Simulation summary

At the hybrid DFT (HSE06) level, TlPbF$_{3}$ in #62 (carriers: both) shows a least vertical distance from the electrons' band to the next, near its edge, in HSE06 of 0.00 eV, a least vertical distance from the electrons' band to the next, near its edge, in HSE06, up to 5 eV of 0.00 eV, a hole mass in HSE06, in the lightest direction of 0.56 mₑ, a hole mass in HSE06, in the heaviest direction of 0.57 mₑ, a density-of-states mass of the holes in HSE06 of 0.55 mₑ and an assured density-of-states mass of the holes in HSE06 of 0.55 mₑ.
At the r²SCAN+rVV10 level, BaNi in #166 (remark: metallic, and in good metals electrons carry most of the heat) shows a bulk over shear modulus of 3.67, a longitudinal sound speed of 2.41 km/s, a transverse sound speed of 1.08 km/s, a mean sound speed of 1.22 km/s, a Debye temperature of 114 K and a minimum lattice thermal conductivity of 0.25 W/(m K).
According to HSE12s, TaNbAu$_{3}$ in #63 has a computed band gap of 0.0 eV.
Experimentally, unstrained TiPd3 (Pm-3m) has a volume of 13.94 Å³/atom (diffraction). At the DFT (PBEsol) level, L12 TiPd$_{3}$ (-1% biaxial strain in the (001) plane) shows a volume of 14 Å³ per atom.
At the DFT (r2SCAN) level, La$_{2}$CuAlS$_{5}$ in #36 shows an electron Frohlich coupling of 1.63, an electron polaron binding of 54 meV, an electron polaron mass of 1.1 m_e, a hole Frohlich coupling of 1.84, a hole polaron binding of 62 meV and a hole polaron mass of 1.5 m_e.
At the DFT (r2SCAN) level, Pb2ZrTiO6 in P4mm (remark: signs depend on the cell's orientation) shows an ions' part of the Pockels coefficient (r51) of 27.0 pm/V, an ions' part of the Pockels coefficient (r13) of 5.78 pm/V and an ions' part of the Pockels coefficient (r33) of 3.99 pm/V.
At the HSE06 + spin-orbit coupling level, mobile electrons in CuPt-ordered GaAs$_{0.5}$P$_{0.5}$ shows a highest power factor over relaxation time (300 K) of 22 ×10¹⁰ W/(m K² s), a highest power factor over relaxation time (600 K) of 78 ×10¹⁰ W/(m K² s) and a highest power factor over relaxation time (900 K) of 150 ×10¹⁰ W/(m K² s).
At the DFT (r2SCAN) level, CaGeO$_{3}$ garnet (at 300 K) shows a median free path (heat carriers) of 50 nm, a median speed (heat carriers) of 3.7 km/s and a median lifetime (heat carriers) of 11 ps.
According to r²SCAN+rVV10, Ca$_{2}$Sn$_{2}$Bi$_{3}$ in #12 has a plasma frequency of 2.43 eV, a rms Fermi velocity of 5.58 ×10⁵ m/s, a resistivity times mean free path of 48.0 ×10⁻¹⁶ Ω m², a lowest plasma frequency of 1.15 eV, a highest plasma frequency of 3.51 eV and a resistivity times mean free path along best axis of 23.5 ×10⁻¹⁶ Ω m².
At the hybrid DFT (HSE06) level, Ba$_{3}$PbCl$_{4}$F$_{4}$ in #99 shows a computed least direct gap of 5.62 eV and a computed band gap with spin-orbit coupling of 4.93 eV.
At the DFT (r2SCAN) level, ordered CaIn$_{0.25}$Ga$_{0.75}$ in #25 shows a computed band gap of 0.0 eV.
According to r²SCAN+rVV10 shifted to the HSE06 gap, Ba$_{3}$MgUS$_{6}$ in #167 has a computed onset above band gap of 0.30 eV, an onset of direct absorption at 10 per μm of 3.88 eV, a direct absorption at 589 nm of 0.00 per μm and an efficiency of an ideal solar cell 0.5 μm thick by direct absorption of 6.5 %.
At the DFT (r2SCAN) level, VNi$_{9}$Sn$_{2}$ in #123 shows an energy of formation of -0.2 eV per atom.
According to DFT (r2SCAN), YPt$_{2}$Al$_{2}$ in #129 has an interband ε2 (0.5 eV) of 96, an interband ε2 (0.75 eV) of 55, an interband ε2 (1 eV) of 38, an interband ε2 (1.25 eV) of 28, an interband ε2 (1.5 eV) of 23 and an interband ε2 (2 eV) of 13.
According to PET-OMat-S (machine-learned potential), MoIr$_{7}$ in #187 has a lowest optical phonon at the zone centre (negative if imaginary) of 80.75 cm⁻¹.
According to r²SCAN+rVV10, α-ZrMo$_{2}$O$_{8}$ has a net moment of 0.0 μB per atom.
According to MACE-MPA-0+D3(BJ) (machine-learned potential), Ga$_{2}$Al$_{3}$As$_{3}$Sb$_{2}$ in #44 has a shear modulus (Hill average) of 28.36 GPa, a Young's modulus (Hill average) of 74.87 GPa, a Poisson's ratio (Hill average) of 0.320, a Vickers hardness (empirical estimate) of 4.283 GPa, a longitudinal speed of sound in a polycrystal of 4.842 km/s and a transverse speed of sound in a polycrystal of 2.492 km/s.
According to HSE06+D3(BJ), HfPt$_{2}$Te$_{6}$ in #148 (remark: doubtful: it relaxed to a cell whose proportions differ from the given one's by over 8%) has a computed band gap of 0.0 eV.
According to r²SCAN+U+rVV10, KHgNiCl$_{6}$ in #5 has an energy of formation of -1.0 eV per atom.
At the DFT (r2SCAN) level, SrAuF$_{4}$ in #140 (at 300 K) shows a frequency below which heat is carried in 100 nm grains (50%) of 50 cm-1 and a frequency below which heat is carried in 100 nm grains (90%) of 156 cm-1.
At the DFT (r2SCAN) level, the Ta$_{4}$Ga$_{2}$C(100) surface in #55 (7.2 Å film) shows a mean distance to the nearest neighbour of 2.275 Å, a distance between the film's outermost nuclei of 5.547 Å and a shortest distance between two atoms of 2.081 Å.
According to DFT (r2SCAN), HfTi$_{4}$Ta$_{3}$N$_{8}$ in #166 has a states at the Fermi level per eV per atom of its element (Hf 5d) of 0.31, a states at the Fermi level per eV per atom of its element (Ti 3d) of 0.91, a states at the Fermi level per eV per atom of its element (Ta 5d) of 0.61 and a states at the Fermi level per eV per atom of its element (N 2p) of 0.12.
According to r²SCAN+rVV10, the NaMgBO$_{3}$(011) surface in #15 has a surface energy of 1.1 J/m².
According to r²SCAN+rVV10, C$_{10}$H$_{8}$Cl$_{3}$N$_{3}$OS in #2 has an electron mass (at 19° from [1−10]) of 2.2 m_e and an electron mass (at 10° from [110]) of 4.8 m_e.
At the r²SCAN + spin-orbit coupling level, Ni$_{5}$RhPt$_{4}$ in #123 shows a magnetic anisotropy constant of 2.74 MJ/m³, a magnetic anisotropy energy of 0.37 meV per magnetic atom, a magnetic anisotropy field of 11 T, a magnetic hardness parameter of 2.88, a bound on the energy product of 82 kJ/m³ and a spin magnetisation of 0.64 T.
According to DFT (r2SCAN), Ba$_{3}$YRhO$_{6}$ in #167 has an energy above hull of 0.0 meV/atom, a cohesive energy of 5.73 eV/atom and a density of 6.57 g/cm³.
According to DFT (r2SCAN), RhBe in #221 has an electron phonon coupling lambda of 0.36, a three lowest branches share of lambda of 82 %, a superconducting temperature of 0.17 K, a superconducting temperature anisotropic of 0.61 K, a superconducting temperature by McMillan's formula of 0.19 K and a superconducting temperature by Allen and Dynes formula of 0.20 K.
At the DFT (r2SCAN) level, BaIr$_{2}$O$_{5}$ in #123 shows a computed band gap of 0.0 eV.
At the r²SCAN+rVV10 with HSE06 band edges level, the tetragonal SrS$_{2}$(112)/hexagonal MoS$_{2}$(0001) heterojunction shows a valence offset (film less substrate) of 0.856 eV and a conduction offset (film less substrate) of 1.79 eV.
According to DFT (r2SCAN), AlIn$_{3}$P$_{3}$Sb in #6 (-2.4% uniaxial strain along [100]) has a lowest optical phonon at the zone centre (negative if imaginary) of 49.11 cm⁻¹.
At the r²SCAN+U level, YCrWO6 in Pna21 shows a computed non-polar reference's band gap of 2.65 eV.
According to r²SCAN shifted to the HSE06 gap + spin-orbit coupling, Cs$_{3}$RbMg$_{2}$Pb$_{2}$ in #6 has a refractive index at long wavelengths of 3.50, an electronic permittivity of 12.2, a refractive index at 589 nm of 2.63, a birefringence at long wavelengths of 0.673, a birefringence at 589 nm of 0.600 and an onset of direct absorption at 1 per μm of 0.57 eV.